We ran r²SCAN on antiperovskite AlDy3C and found that its occupation n_5d per Dy atom is 1.9, its occupied Dy 5d band centre relative to EF is -1.71 eV, its occupation n_3p per Al atom is 2.6, its occupied Al 3p band centre relative to EF is -0.98 eV, its occupation n_2p per C atom is 3.3 and its occupied C 2p band centre relative to EF is -1.83 eV.

When h-boron nitride in #194 (shear strain of +1.2% between the [11-20] and [0001] directions) is calculated with HSE12s, the theoretical direct band gap is 6.178 eV. Measurements on BN (hexagonal (layered), P63/mmc) find a smallest direct gap of 6.42 eV (film, 300 K, photocurrent excitation spectroscopy).

We ran HSE on a Zn vacancy in Zn2Te3O8 in #15 and found that its (2+/0) transition level above the valence band is 0.96 eV, its (2+/0) transition level below the conduction band is 3.79 eV, its (0/2-) transition level above the valence band is 1.52 eV and its (0/2-) transition level below the conduction band is 3.23 eV.

When MgO(100) (Fm-3m) on an InPS4(100) (I-4) substrate is calculated with r²SCAN+rVV10, the separation work is 0.196 J/m2, the shortest film–substrate distance is 2.92 Å and the interface dipole barrier is 0.0446 eV.